{"formula": "dolomite-type SrSn(BO₃)₂", "xc": "r2SCANh", "V/N [Å³/atom]": 11.8, "experiment": "volume = 11.82 Å³/atom (diffraction)"}
{"formula": "Zn4Si", "sg": "P-3m1", "case": "no spin", "xc": "r2SCAN", "V/N [Å³/atom]": 14.4}
{"formula": "Sr₂AlSbO₆", "sg": "I4/m", "xc": "PBEsol", "V/N [Å³/atom]": 11.7}
{"formula": "L12 Fe₃Pt", "case": "+4.5% uniaxial strain along [110]", "xc": "r2SCAN", "V/N [Å³/atom]": 13.0, "experiment": "unstrained Fe3Pt (Pm-3m): volume = 14.49 Å³/atom (diffraction)"}
{"formula": "RbCoUS₃", "sg": "Cmcm", "xc": "r2SCAN", "V/N [Å³/atom]": 25.1}
{"formula": "TbWN3", "sg": "P21/m", "xc": "r2SCAN", "V/N [Å³/atom]": 15.6}
{"formula": "Y₆InBiO₂", "sg": "Fm3̄m", "xc": "SCAN", "V/N [Å³/atom]": 21.8}
{"formula": "Si₃PF", "sg": "Cmc2₁", "xc": "r2SCAN+rVV10", "V/N [Å³/atom]": 19.2}
{"formula": "AgLu2AsSe2", "sg": "I-4m2", "xc": "optB88-vdW", "V/N [Å³/atom]": 30.5}
{"formula": "CsLuMnS₃", "sg": "Cmcm", "xc": "r2SCAN+rVV10", "V/N [Å³/atom]": 26.2}
{"formula": "Ca3Ag2Ge", "sg": "P-3m1", "xc": "r2SCAN", "V/N [Å³/atom]": 24.3}
{"formula": "Pd₄Al₃Ge", "sg": "R3", "xc": "r2SCAN", "V/N [Å³/atom]": 14.6}
{"formula": "Cu₅TeS₄", "sg": "R3̄m", "xc": "r2SCAN+rVV10", "V/N [Å³/atom]": 17.9}
{"formula": "BaLa₂Hg₃", "sg": "P4/mmm", "xc": "HSEsol", "V/N [Å³/atom]": 30.7}
{"formula": "TiMoGe4", "sg": "Pmn21", "xc": "TPSS", "V/N [Å³/atom]": 16.2}
{"formula": "SnGeS₂", "sg": "P2₁/m", "xc": "r2SCAN+rVV10", "V/N [Å³/atom]": 22.9}
{"formula": "Sc₆Sn₂C", "sg": "Fm3̄m", "xc": "r2SCAN", "V/N [Å³/atom]": 20.6}
{"formula": "BaIn₂CrF₈", "sg": "P1̄", "xc": "r2SCAN+U", "V/N [Å³/atom]": 16.2}
{"formula": "BaAuInSn₂", "sg": "I4mm", "xc": "r2SCAN", "V/N [Å³/atom]": 28.4}
{"formula": "CsKAg₂ZrS₄", "sg": "P2", "xc": "r2SCAN", "V/N [Å³/atom]": 28.4}
{"formula": "NiP", "sg": "Cmc2₁", "xc": "r2SCAN", "V/N [Å³/atom]": 12.4, "experiment": "NiP (Pbca): volume = 12.72 Å³/atom (diffraction)"}
{"formula": "Cs₃DyY₂Se₆", "sg": "C2/m", "xc": "r2SCAN+rVV10", "V/N [Å³/atom]": 31.9}
{"formula": "Mo₃Ir", "sg": "Pm3̄n", "xc": "rMS-RPBEl", "V/N [Å³/atom]": 15.3}
{"formula": "LiCaAs", "sg": "Pnma", "xc": "r2SCAN", "V/N [Å³/atom]": 20.5}
{"formula": "Pd₂PtSi", "sg": "Fmmm", "xc": "r2SCAN", "V/N [Å³/atom]": 14.5}
{"formula": "pentahydrite (MgSO₄·5H₂O)", "xc": "r2SCAN+rVV10", "V/N [Å³/atom]": 8.3}
{"formula": "LaZrN2", "sg": "R-3m", "xc": "r2SCAN", "V/N [Å³/atom]": 14.6}
{"formula": "CsFe₂Cl₆", "sg": "C2", "xc": "r2SCAN+U+rVV10", "V/N [Å³/atom]": 32.4}
{"formula": "Fe₂SbSe₃", "sg": "Pm", "xc": "r2SCAN", "V/N [Å³/atom]": 20.3}
{"formula": "LiNCO", "sg": "R3m", "xc": "PBEsol", "V/N [Å³/atom]": 10.7}
{"formula": "La₂NBr₂F", "sg": "Ibam", "xc": "r2SCAN", "V/N [Å³/atom]": 22.3}
{"formula": "pyrite-type RuSe₂", "xc": "LDA", "V/N [Å³/atom]": 16.9, "experiment": "volume = 17.42 Å³/atom (diffraction)"}